DFT results

According to r2SCAN, rhombohedral Sc4PtCu2Al [R-3m] has a lattice constant a of 4.640 Å, a length of lattice vector c of 22.93 Å, a mass density of 6.164 g cm⁻³, an average nearest-neighbour interatomic distance of 2.775 Å and a shortest nearest-neighbor distance of 2.731 Å.

At the HSE06 level, triclinic Fe3As2O8 [P-1] (biaxial ε∥ = -2%, (001) plane) shows a lattice constant a of 5.103 Å, a unit cell dimension b of 5.295 Å, a length of lattice vector c of 6.847 Å, a mass density of 4.531 g cm⁻³, an average nearest-neighbour interatomic distance of 1.746 Å and a shortest bond length from As to its first coordination sphere of 1.666 Å.

At the PBE+D3 level, orthorhombic IrS2 [Pnma] shows a lattice constant a of 19.766 Å, a unit cell dimension b of 3.578 Å and a length of lattice vector c of 5.616 Å. Measurements on IrS2 (Pnma) find a = 19.791, b = 3.567, c = 5.624 Å (diffraction, on the paper's own axes).

At the r2SCAN level, a zinc-on-gallium substitution (ZnGa) (site 6 of 6) in monoclinic Ga6AlP2As5 [Cm] (site fraction 1/12) shows a lattice constant a of 17.37 Å, a unit cell dimension b of 3.933 Å, a length of lattice vector c of 9.720 Å, an average distance from the impurity site to the 4 nearest atoms of 2.432 Å and a ΔV/V (per-atom volumes) of -0.190 %.

At the r2SCAN level, cubic Nb6GaPt [Pm-3] shows a lattice constant a of 5.165 Å, a mass density of 9.909 g cm⁻³, an average nearest-neighbour interatomic distance of 2.632 Å and a mean nearest-neighbour (NN) distance of niobium for a coordination number of 14 of 3.001 Å.

At the RPBE level, cubic HoNiSb [F-43m] shows a lattice constant a of 6.394 Å. Experimentally, it has a = 6.29 Å (diffraction).

At the r2SCAN level, monoclinic MgCd2HgS4 [Pm] (-1.2% [001] uniaxial strain) shows a lattice constant a of 6.742 Å, a unit cell dimension b of 4.166 Å, a length of lattice vector c of 7.051 Å, a mass density of 4.846 g cm⁻³, an average nearest-neighbour interatomic distance of 2.496 Å and a shortest bond length from Mg to its first coordination sphere of 2.451 Å.

At the r2SCAN level, a lead-on-barium substitution (PbBa) in baryte (BaSO4) (site fraction 1/8) shows a lattice constant a of 8.844 Å, a unit cell dimension b of 5.451 Å, a length of lattice vector c of 7.148 Å, an average distance from the impurity site to the 10 nearest atoms of 2.814 Å and a ΔV/V (per-atom volumes) of -1.127 %.

According to r2SCAN, orthorhombic V4WRu [Cmmm] has a lattice constant a of 4.245 Å, a unit cell dimension b of 9.042 Å, a length of lattice vector c of 4.248 Å, a mass density of 9.954 g cm⁻³, an average nearest-neighbour interatomic distance of 2.597 Å and a shortest bond length from W to its first coordination sphere of 2.604 Å.

According to LAK, CsCl-type TmZn has a lattice constant a of 3.549 Å. In the lab, it shows a = 3.514 Å (diffraction).

According to HSE06+D3, triclinic C4H12Br6O4Ta2 [P-1] (biaxial ε∥ = -3%, (001) plane) has a lattice constant a of 6.433 Å, a unit cell dimension b of 7.040 Å, a length of lattice vector c of 9.603 Å, a mass density of 3.913 g cm⁻³, an average nearest-neighbour interatomic distance of 1.490 Å and a shortest bond length from Ta to its first coordination sphere of 1.813 Å. In the lab, C4H12Br6O4Ta2 (P-1) shows a = 6.51, b = 7.174, c = 9.206 Å (100 K, X-ray diffraction, on the paper's own axes).

According to r2SCAN, cubic ZrCu2Zn [Fm-3m] has a lattice constant a of 6.161 Å, a mass density of 8.059 g cm⁻³ and an average nearest-neighbour interatomic distance of 2.668 Å. Experiment gives ZrCu2Zn (Fm-3m) a = 6.18 Å (diffraction).

At the r2SCAN+D3(BJ) level, Lu substituting for Sr in SrBi2O4 [C2/m] (1 in 4) shows a lattice constant a of 19.25 Å, a unit cell dimension b of 4.253 Å, a length of lattice vector c of 6.228 Å, an average distance from the impurity site to the 7 nearest atoms of 2.425 Å and a ΔV/V (per-atom volumes) of 0.230 %.

According to r2SCAN, Sn substituting for Nb in ScGeNbO6 [P42nm] (1 in 4) has a lattice constant a of 4.659 Å, a length of lattice vector c of 9.166 Å, an average distance from the impurity site to the 6 nearest atoms of 2.061 Å and a ΔV/V (per-atom volumes) of 0.598 %.

According to r2SCAN, an iridium-on-vanadium substitution (Ir_V) in orthorhombic NbVO5 [Pnma] (site fraction 1/4) has a lattice constant a of 11.71 Å, a unit cell dimension b of 5.562 Å, a length of lattice vector c of 7.068 Å, an average distance from the impurity site to the 4 nearest atoms of 1.827 Å and a ΔV/V (per-atom volumes) of -0.425 %.

At the PBE level, tetragonal WOCl4 [I4] shows a lattice constant a of 9.647 Å and a length of lattice vector c of 3.988 Å. As measured, it has a = 8.463, c = 3.989 Å (tetragonal, X-ray powder diffraction).

At the r2SCAN level, hexagonal Nb6CuAsP [P-6] (biaxial ε∥ = +1.2%, (0001) plane) shows a lattice constant a of 7.082 Å, a length of lattice vector c of 3.454 Å, a mass density of 8.046 g cm⁻³, an average nearest-neighbour interatomic distance of 2.568 Å, a shortest bond length from Cu to its first coordination sphere of 2.528 Å and a first-shell Cu bond distance (max.) of 2.528 Å.

At the HSE06+D3 level, trigonal WSSe [P3m1] shows a lattice constant a of 3.204 Å, a length of lattice vector c of 19.34 Å, a mass density of 8.541 g cm⁻³, an average nearest-neighbour interatomic distance of 2.447 Å, a shortest bond length from S to its first coordination sphere of 2.397 Å and a first-shell S bond distance (max.) of 2.404 Å.

At the r2SCAN level, rhombohedral Ga5N2As3 [R3m] shows a lattice constant a of 3.698 Å, a length of lattice vector c of 45.54 Å, a mass density of 5.555 g cm⁻³ and an average nearest-neighbour interatomic distance of 2.171 Å.

According to PBEsol, PuGa2 [P6/mmm] (+1.5% biaxial strain in the (11-20) plane) has a lattice constant a of 4.551 Å, a length of lattice vector c of 3.309 Å, a mass density of 10.87 g cm⁻³, an average nearest-neighbour interatomic distance of 2.754 Å, a shortest bond length from Ga to its first coordination sphere of 2.593 Å and a first-shell Ga bond distance (max.) of 2.646 Å. Experimentally, unstrained PuGa2 (AlB2 type, P6/mmm) has a = 4.248, c = 4.107 Å. Experimentally, unstrained PuGa2 (AlB2 type, P6/mmm) has a density of 9.77 g/cm³ (X-ray).

At the r2SCAN level, Ir3Rh3Al2 [Pmmm] shows a lattice constant a of 3.803 Å, a unit cell dimension b of 3.819 Å, a length of lattice vector c of 7.638 Å, a mass density of 14.06 g cm⁻³, an average nearest-neighbour interatomic distance of 2.693 Å and a mean nearest-neighbour (NN) distance of aluminum for a coordination number of 12 of 2.697 Å.

At the HSE06 level, orthorhombic BaYb2NiO5 [Immm] shows a lattice constant a of 3.729 Å, a unit cell dimension b of 5.658 Å, a length of lattice vector c of 11.13 Å, a mass density of 8.799 g cm⁻³, an average nearest-neighbour interatomic distance of 2.177 Å and a shortest bond length from Ni to its first coordination sphere of 1.864 Å. Experimentally, BaYb2NiO5 (Immm) has a = 3.745, b = 5.707, c = 11.04 Å (diffraction, on the paper's own axes).

At the rVV10 level, PbBi2S4 [Pnma] shows a lattice constant a of 11.921 Å, a unit cell dimension b of 4.144 Å and a length of lattice vector c of 14.771 Å. When it is measured, a = 11.802, b = 4.076, c = 14.569 Å (diffraction, on the paper's own axes).

At the r2SCAN level, Na substituting for Ca in SrCaGe [F-43m] (1 in 8) shows a lattice constant a of 7.419 Å, an average distance from the impurity site to the 4 nearest atoms of 3.287 Å and a ΔV/V (per-atom volumes) of -0.144 %.